Simulation summary

1. ZrLa₃Sb₅ [P6₃/mcm]: r2SCAN+rVV10 small-sphere absorption in water over the 400–700 nm range 13 μm²/μm³, small-sphere absorption in water over the 700–1350 nm range 4.6 μm²/μm³
2. Ga₂MnMgN₄ [Pmn2₁]: DFT (r2SCAN) (remark: the magnetic order is undecided) net magnetization 0.38 μB per atom
3. Cu4ZrTe4 [I-42m]: r2SCAN+rVV10 and r2SCAN max. longitudinal piezo coefficient e 0.00 C m⁻², piezoelectric coefficient d_33 maximized over crystal orientation 0.1 pC/N, highest shear-mode piezoelectric charge coefficient 0.5 pC/N, absolute value of the hydrostatic piezoelectric modulus d_h 0.0 pC/N, highest longitudinal piezoelectric coefficient g 0.6 mV m/N, square of the maximum thickness-mode electromechanical coupling factor 0.0 %
4. NiFeP [P-62m]: DFT (r2SCAN) net magnetization 0.00 μB per atom
5. FrAl5S8 [C2/m]: r2SCAN shifted to the HSE06 gap direct optical absorption onset E_onset at 1 μm⁻¹ 3.57 eV, calculated blueshift of the absorption onset from the bandgap 0.67 eV, direct optical absorption onset E_onset at 10 μm⁻¹ 4.05 eV, α at 589 nm (direct transitions only) 0.00 per μm, theoretical maximum power conversion efficiency of a 0.5 μm thick solar cell from direct absorption 1.0 %
6. Cu3AsS4 [Pmn21], S on As's site, in the growth that favours it most: r2SCAN with HSE06 band edges (remark: further charges may be stable) E_f(q = -1, E_F = E_VBM) 1.91 eV
7. In₂La₂Ca₂N [I4₁/amd]: DFT (r2SCAN) electric field gradient V_zz at Ca -3.39 ×10²¹ V/m², asymmetry parameter of the electric field gradient at Ca 0.30, Ca NQCC (absolute value) 3.35 MHz, highest Ca NQR frequency 0.710 MHz, electric field gradient V_zz at La -27.5 ×10²¹ V/m², asymmetry parameter of the electric field gradient at La 0.05
8. fluorite-type RaF₂(111) on cubic Si(110), lattice match 3: r2SCAN+rVV10 with HSE06 band edges hole barrier from RaF₂ into Si -3.78 eV, electron barrier from Si into RaF₂ 2.90 eV
9. (101)-oriented Al₄Ga₄Mn₄Zr surface [I4/mmm]: DFT (r2SCAN) γ_surf 1.47 J/m2
10. BiPb₂TlO₄ [Pmn2₁], shells: O 2p: PBEsol-1/2 on O 2p minimum direct gap minus fundamental gap (PBEsol-1/2 on O 2p) 0.12 eV
11. MgCu2Se2 [R-3m], (11-20) surface, 3.9 Å film: r2SCAN+D3(BJ)-ATM γ_surf 0.53 J/m2
12. (103)-oriented NiGd₂O₄ surface [I4/mmm], terminated by a half layer of O over O and Gd: r2SCAN+U direction-averaged surface stress (tensile positive) -0.3 N/m
13. Mn₂SrGe₂ [I4/mmm]: r2SCAN + SOC magnetocrystalline anisotropy K 0.60 MJ/m³, MAE 0.19 meV per magnetic atom
14. Cd3MgS2Se2 [Cmmm], +0.5% uniaxial strain along [010]: DFT (LDA) average volume per atom 20.1 Å³ per atom
15. SrAu4CuGa2 [R-3m], Cd substituting for Cu, 1 in 4: SOGGA near-Fermi-level density of states (DOS, window half-width ≈ 0.4 eV) 0.348 states/eV per atom
16. Te₇S [P3₂21], temperature: 600, bands: hse06, carriers: electrons, doping: 19: perturbation theory (r2SCAN) electronic relative permittivity ε_el provided to AMSET 27.0
17. Pt₃Li [Pm-3m]: DFT (r2SCAN) net magnetization 0.00 μB per atom
18. CuCo5Se8 [F-43m]: hybrid DFT (HSE06) calculated E_g (one spin channel) 1.42 eV
19. AlSc₅N₆ [Pmmm]: DFT (r2SCAN) hole effective mass m_h* harmonically averaged over directions 0.370 m0
20. Ni₆La₁₂Te [Im-3]: DFT (r2SCAN) calculated density 6.56 g/cm3
21. Sr2MgSbO6 [Fm-3m]: DFT (r2SCAN) L* 18, redness (a*) -5, CIELAB b* -15, CIELAB chroma C* 16
22. cubic PbSe(100) on an orthorhombic GeS(100) substrate, lattice match 2: r2SCAN+rVV10 work of separation W_sep 0.445 J/m2, shortest interatomic distance across the interface 3.18 Å, interface dipole barrier -0.223 eV
23. CsO3 [P21/c]: DFT (r2SCAN) ΔE_hull 52 meV atom⁻¹, atomisation energy per atom 2.98 eV/atom, calculated density 3.67 g/cm3
24. Na₂KPO₃S [Cm], S_P[0], 32-atom cell: DD-r2SCANH calculated largest energy gap near the Fermi level 4.227 eV, calculated HOMO-LUMO gap 4.227 eV, total magnetization of the cell 1 μ_B, largest local magnetic moment (spin contribution) 0.478 μ_B
25. MnGeON [P4/nmm]: r2SCAN+rVV10 (remark: has imaginary modes) maximum imaginary frequency in the phonon spectrum (given as negative) -182 1/cm
26. Fe₁₂O₁₃ [P1], at 600 K: r2SCAN+U a-axis κ_ph within one 100 nm crystallite 2.4 W/(m K), lattice thermal conductivity κ_L of an individual 100 nm crystallite along the b axis 2.3 W/(m K), lattice thermal conductivity κ_L of an individual 100 nm crystallite along the c axis 2.2 W/(m K)
27. stannite ZnCu₂GeSe₄, Cu_Zn, in the growth that favours it most: r2SCAN with HSE06 band edges formation energy ΔE_f with the Fermi level at the center of the bandgap 0.11 eV
28. TaCrBa₂SO₅ [I4mm]: WC (remark: not the ground state) largest local magnetic moment (spin contribution) 2.677 μ_B
29. orthorhombic AlLi₃F₆, Fᵢ: r2SCAN with HSE06 band edges (+1/0) donor level above the valence band 1.51 eV, (+1/0) donor level below the conduction band 9.18 eV, (0/-1) acceptor level above the valence band 2.94 eV, (0/-1) acceptor level below the conduction band 7.76 eV
30. Sn₂MnBaF₈ [P-1]: r2SCAN+U+rVV10 site-averaged Mn spin moment (incl. induced contributions) 5 μ_B
31. LiSmCu2P2 [P-3m1]: DFT (r2SCAN) electron-phonon coupling parameter λ_ep 0.12, Σλ_ν/λ for the three lowest phonon branches (ν = 1–3) 25 %, superconducting T_c without 4f moments 0.00 K, T_c (anisotropic gap, no 4f moments) 0.00 K, phonon-enhanced Sommerfeld coefficient 0.98 mJ/(K² mol of formula units), N(E_F) for both spins 0.06 per eV per atom
32. CdP₂ [Pna2₁], +2.4% biaxial strain in the (001) plane: TASK calculated band-gap energy 2.16 eV; vs measured: unstrained CdP2 (P43212): band gap 2.02 eV (single crystal, 293 K)